Simulation summary

- SrMgB2O5 (P21/c): a hybrid's calculation of manganese's light (HSE06 ΔSCF on r²SCAN+U's structure, scaled to measurement) luminescence energy of divalent manganese 1.98 eV
- Cd3Ag2Cl8 (C2/m): a hybrid's calculation of manganese's light (HSE06 ΔSCF on r²SCAN+U's structure, scaled to measurement) luminescence energy of divalent manganese 1.825 eV
- Mg2AgF5 (Cmcm): a hybrid's calculation of manganese's light (HSE06 ΔSCF on r²SCAN+U's structure, scaled to measurement) luminescence energy of divalent manganese 2.199 eV
- Y2CaS4 (Pnma): a hybrid's calculation of manganese's light (HSE06 ΔSCF on r²SCAN+U's structure, scaled to measurement) luminescence energy of divalent manganese 2.163 eV